Simulation summary

Formula & Space group & System & Functional & Remark & Average linear CTE at 300 K [ppm/°C] & Mean Gruneisen parameter ⟨γ⟩ (300 K) & Cp (300 K) [J/(mol K)] & Entropy at 298.15 K [J/(mol K)] & lab value \\
\hline
SnGe$_{3}$O$_{8}$ & Immm & - & PBEsol & - & 5.735 & 1.220 & 216.0 & 187.7 & - \\
B2 YRh & Pm-3m & - & LDA & - & 9.045 & 1.662 & 49.42 & 77.30 & - \\
Ru$_{2}$TiLu & Fm-3m & - & PET-OMAD-S (machine-learned potential) & - & 9.230 & 1.866 & 96.28 & 135.76 & - \\
Mo & Im-3m & at 5 GPa & PBE & - & 4.869 & 1.628 & 23.81 & 28.83 & Mo (Im-3m) at ambient pressure: linear thermal expansion coefficient 5 10⁻⁶/K (298 K), Grüneisen parameter 1.63 (298 K, heat capacity taken from Debye model, expansion and bulk modulus), heat capacity 24.06 J/(mol K) (298 K), standard entropy 28.7 J/(mol K) (298.15 K, evaluated compilation) \\
carbon (C) & Fd-3m & at 4 GPa & PBE & - & 1.038 & 0.757 & 6.272 & 2.376 & C (Fd-3m) at ambient pressure: linear thermal expansion coefficient 1 10⁻⁶/K (293 K, selected literature value); C (diamond, Fd-3m) at ambient pressure: Grüneisen parameter 1.1 (293 K, from expansion), heat capacity 6.113 J/(mol K) (298 K), standard entropy 2.4405 J/(mol K) (298 K) \\
rock salt NaCl & - & at 6 GPa & LDA & - & 17.19 & 1.419 & 47.08 & 58.54 & NaCl (Fm-3m) at ambient pressure: linear thermal expansion coefficient 40.39 10⁻⁶/K (313 K), Grüneisen parameter 1.57 (at the Debye temperature), heat capacity 12 cal/(mol K) (298 K); NaCl (halite, Fm-3m) at ambient pressure: standard entropy 72.5 J/(mol K) (298 K) \\
ZnRh & Pm-3m & - & PET-OMAD-S (machine-learned potential) & - & 11.33 & 2.168 & 47.98 & 63.76 & - \\
ZrAl & P4/mmm & - & PBEsol & - & 9.226 & 1.478 & 47.46 & 58.64 & - \\
silver indium ditelluride chalcopyrite (AgInTe2) & - & - & PET-OMAD-S (machine-learned potential) & - & 11.06 & 1.088 & 98.32 & 188.36 & linear thermal expansion coefficient 5.5 10⁻⁶/K \\
SnSc$_{3}$C & Pm-3m & - & PBEsol & - & 8.193 & 1.337 & 110.25 & 128.45 & - \\
osbornite (titanium(III) nitride) (TiN) & - & at 7.5 GPa & PBEsol & - & 5.770 & 1.749 & 36.40 & 28.30 & TiN (Fm-3m) at ambient pressure: linear thermal expansion coefficient 9.35 10⁻⁶/K (298 to 1373 K), heat capacity 8.9 cal/(mol K) (298 K); TiN (rock-salt, Fm-3m) at ambient pressure: standard entropy 30.11 J/(mol K) (298 K) \\
half-Heusler NbRuSb & F-43m & - & PET-OMAD-S (machine-learned potential) & - & 6.810 & 1.674 & 71.04 & 95.13 & - \\
AlB2-type hafnium diboride (HfB2) & - & - & PBEsol & - & 4.684 & 1.365 & 48.30 & 41.34 & linear thermal expansion coefficient 5.73 10⁻⁶/K (293 to 1373 K), heat capacity 49.45 J/(mol K) (AlB2 type), standard entropy 10.2 cal/(mol K) (298 K) \\
rock salt potassium hydride (KH) & - & - & PET-OMAD-S (machine-learned potential) & doubtful & 45.69 & 1.399 & 39.64 & 52.60 & linear thermal expansion coefficient 36 10⁻⁶/K (300 to 673 K), heat capacity 37.91 J/(mol K) \\
Au$_{2}$PtSc$_{3}$ & P-3m1 & - & PBEsol & - & 14.39 & 2.504 & 151.50 & 274.14 & - \\
rock salt lead monotelluride (PbTe) & Fm-3m & - & PET-OMAD-S (machine-learned potential) & - & 29.11 & 2.796 & 53.00 & 110.74 & linear thermal expansion coefficient 19.8 10⁻⁶/K (300 K), Grüneisen parameter 2.03 (rocksalt, X-ray diffraction), heat capacity 50.7 J/(mol K), standard entropy 110 J/(mol K) (altaite, 298.15 K) \\
SrCd2P2 & C2/m & - & PET-OMAD-S (machine-learned potential) & - & 12.57 & 1.327 & 119.50 & 183.35 & - \\
B2 ZrRu & Pm-3m & - & PET-OMAD-S (machine-learned potential) & - & 6.855 & 1.631 & 47.48 & 63.00 & - \\
Nb$_{2}$TaB$_{6}$ & R-3m & - & PET-OMAD-S (machine-learned potential) & - & 7.601 & 1.922 & 151.92 & 129.51 & - \\
rock-salt SnTe & Fm-3m & at 3 GPa & PBEsol & - & 12.43 & 1.650 & 49.94 & 94.94 & SnTe (Fm-3m) at ambient pressure: heat capacity 51.5 J/(mol K) (298.15 K), standard entropy 98.7 J/(mol K) (298 K); SnTe (cubic, Fm-3m) at ambient pressure: linear thermal expansion coefficient 21 10⁻⁶/K (270 K) \\
rock salt lithium hydride (LiH) & - & at 5 GPa & PBEsol & doubtful & 17.24 & 0.984 & 24.40 & 15.158 & LiH (Fm-3m) at ambient pressure: heat capacity 27.9 J/(mol K) (298.15 K), standard entropy 20 J/(mol K) (298.15 K, evaluated compilation); LiH (NaCl type, Fm-3m) at ambient pressure: linear thermal expansion coefficient 36.1 10⁻⁶/K (293 K, true coefficient, dilatometry) \\
M'-yttrium orthotantalate (YTaO4) & P2/c & - & PET-OMAD-S (machine-learned potential) & - & 8.137 & 1.331 & 115.68 & 115.74 & standard entropy 115.6 J/(mol K) (M' monoclinic, powder, 298 K, cryogenic heat capacity measurements); YTaO4 (C2/c): linear thermal expansion coefficient 10 10⁻⁶/K (polycrystal, 298 to 1673 K, push-rod dilatometry) \\
fcc elemental rhodium (Rh) & - & - & PBEsol & - & 7.653 & 2.286 & 24.70 & 30.84 & linear thermal expansion coefficient 8.4 10⁻⁶/K (fcc, 298 K), Grüneisen parameter 2.32 (298 K, thermal expansion), heat capacity 5.98 cal/(mol K) (fcc, 298 K), standard entropy 7.542 cal/(mol K) (298.15 K) \\
rock-salt MgS & Fm-3m & - & PBEsol & - & 14.92 & 1.631 & 46.00 & 50.62 & linear thermal expansion coefficient 14.6 10⁻⁶/K (cubic), heat capacity 45.6 J/(mol K) (298 K), standard entropy 50.3 J/(mol K) (cubic, 298 K) \\